Calculated properties

## cubic NaFe₄Sb₁₂ [Im3̄], double counting: fixed, bands: r2scan, kelvin: 600
r2SCAN+DMFT at 600 K with a fixed double counting results
magnetic-ion share of the DMFT DOS at the gap edge where that share is smaller (0 if gapless or if a wide band sets the gap): 0.00 %
electronic heat capacity coefficient by DMFT: 117 mJ/(mol K²)
observed: NaFe4Sb12 (Im-3): Sommerfeld coefficient = 145 mJ/(mol K²) (below 14 K, from the heat capacity, on a polycrystal)